Within r²SCAN, Sc2SnP [R-3m] is found to have an ε″ (interband, 3 eV) of 14 and an ε″ (interband, 5 eV) of 6.9.

Ba2CrWO6 [I4/mmm] was studied in r2SCAN+U and HSE06, where its ν of the strongest IR band equals 594 cm-1, its IIR of the strongest band equals 3340 km/mol, its total integrated IR intensity equals 11039 km/mol and its wavenumber of the highest-lying longitudinal polar phonon equals 735 cm-1.

AuAlSe2 [I-42d] was studied in r²SCAN, where its lowest zone-centre optic mode frequency (negative when imaginary) equals -28.85 cm-1.

Within r²SCAN, Mg4Ni3Pd [R-3m] is found to have a Drude plasma frequency of 6.12 eV, an rms electron group velocity at EF of 8.24 ×10⁵ m/s, a product of resistivity and mean free path of 11.3 ×10⁻¹⁶ Ω m², a smallest principal plasma frequency of 6.02 eV, a maximum plasma frequency of 6.16 eV and a ρλ along the most favorable axis of 11.1 ×10⁻¹⁶ Ω m².

FrRbK2OI2 [I4mm] was studied in r²SCAN, where its lowest zone-centre optic mode frequency (negative when imaginary) equals 30.83 cm-1, its average high-frequency dielectric constant equals 2.895 and its static refractive index n(0) averaged over directions equals 1.701.

Co on the Dy site in KDyS2 [R-3m] was studied in r2SCAN+rVV10 with HSE06 band edges (remark: further charges may be stable; 4f levels left out), where its trap level Et − Ev (+1/+3) equals 0.03 eV, its trap depth Ec − Et (+1/+3) equals 3.19 eV, its trap level Et − Ev (0/+1) equals 0.68 eV, its trap depth Ec − Et (0/+1) equals 2.54 eV, its trap level Et − Ev (-1/0) equals 1.09 eV and its trap depth Ec − Et (-1/0) equals 2.13 eV.

Conduction electrons in Cs2TeO3 [P321] was studied in HSE06 + spin-orbit coupling, where its peak thermoelectric power factor per relaxation time at 300 K equals 10 ×10¹⁰ W/(m K² s), its peak thermoelectric power factor per relaxation time at 600 K equals 19 ×10¹⁰ W/(m K² s) and its peak thermoelectric power factor per relaxation time at 900 K equals 22 ×10¹⁰ W/(m K² s).

Within r2SCAN with HSE06 band edges, Zn3(AsO4)2 [P21/c] (remark: only lower bounds) is found to have a p-type Fermi-level pinning energy relative to the valence band maximum of 1.50 eV and an n-type pinning energy below the conduction band minimum of 0.55 eV.

InGaV2O8 [C2/m] was studied in HSE06+BSE, where its lowest direct exciton binding energy equals 1.053 eV, its optical gap (lowest bright exciton) equals 3.795 eV and its n_BSE(589 nm) equals 2.138.

Within rev-vdW-DF2, VMo2TaSe8 [P3m1] is found to have a total magnetic moment per atom of 0.1 μ_B/atom.

Within r2SCAN+rVV10, SrBeI4 [P21/m] is found to have a mean Sr Bader volume of 20.7 Å3, a mean Be Bader volume of 2.7 Å3 and a mean I Bader volume of 50.8 Å3.

Within r²SCAN, YMgPt2Zn2 [P-3m1] is found to have a Drude plasma frequency of 5.43 eV, an rms electron group velocity at EF of 7.68 ×10⁵ m/s, a product of resistivity and mean free path of 14.0 ×10⁻¹⁶ Ω m², a smallest principal plasma frequency of 4.08 eV, a maximum plasma frequency of 6.00 eV and a ρλ along the most favorable axis of 11.5 ×10⁻¹⁶ Ω m².

In experiments on ZrCo2 (Fd-3m), the formation enthalpy is -107 kJ/mol, or -0.371 eV/atom (298 K, direct synthesis calorimetry). C15 ZrCo2 was studied in r²SCAN, where its formation energy equals -0.2 eV/atom.

Conduction electrons in BaAl2Si2O8 [P-3] was studied in HSE06 + spin-orbit coupling, where its Seebeck coefficient α for a doping density of 1e+18/cm³ at 300 K equals -401 uV/K, its Seebeck coefficient α for a doping density of 1e+19/cm³ at 300 K equals -210 uV/K and its Seebeck coefficient α for a doping density of 1e+20/cm³ at 300 K equals -67 uV/K.

EuZn2Ge2 [I4/mmm] was studied in r²SCAN, where its real permittivity ε′ at 633 nm equals 6.4 and its imaginary part of the dielectric function at 633 nm equals 23.

CsTlHfF6 [P312] was studied in HSE06, where its calculated energy band gap equals 6.2 eV.

Experimentally, BeAl2O4 (Pnma) has a formation enthalpy of -2301 kJ/mol (298 K, Kubaschewski's thermochemical tables). chrysoberyl (BeAl2O4) was studied in B3LYP, where its formation energy equals -3.3 eV/atom.

BaRhSb [P21/c] was studied in r2SCAN+rVV10, where its Ba-site Vzz equals -4.13 ×10²¹ V/m², its EFG asymmetry parameter η at the Ba site equals 0.60, its absolute value of the nuclear quadrupole coupling constant of barium equals 23.6 MHz, its highest-frequency Ba NQR line equals 12.5 MHz, its Rh-site Vzz equals 7.26 ×10²¹ V/m² and its EFG asymmetry parameter η at the Rh site equals 0.98.

Mn2AlZn [P4/mmm] was studied in LDA (remark: doubtful: it includes the strain energy of another functional's geometry), where its mixing enthalpy with respect to Pm-3m MnAl and Pm-3m MnZn equals 5.750 meV atom⁻¹.

Li4ZrRuO6 [C2] was studied in r²SCAN, where its formation energy equals -2.3 eV/atom.

V3Au [Pm-3m] was studied in PBEsol, where its DOS within ~0.2 eV of EF equals 1.661 states/eV per atom and its average vF equals 2.578 10⁵ m/s.

Within r²SCAN, Cs3F2Br [P-3m1] (-4.5% biaxial strain in the (10-10) plane) (remark: without LO-TO splitting) is found to have a highest phonon wavenumber at q = 0 (without LO–TO splitting) of 207 cm-1.

Sn3Pb [I-42d] was studied in r²SCAN (remark: doubtful: the k-mesh, or the interpolation on it, may be too coarse), where its DOS within ~0.2 eV of EF equals 0.498 states/eV per atom.

MgGa2O4 [P4122] was studied in r²SCAN, where its m*_DOS (electrons) equals 0.30 m_0, its effective DOS Nc (T = 300 K) equals 4.2e+18 cm⁻³, its energy offset of the second conduction band from the first equals 2.39 eV, its hole effective mass mh* equals 2.0 m_0, its density-of-states mass md* for holes equals 4.4 m_0 and its valence band effective density of states Nv at 300 K equals 2.3e+20 cm⁻³.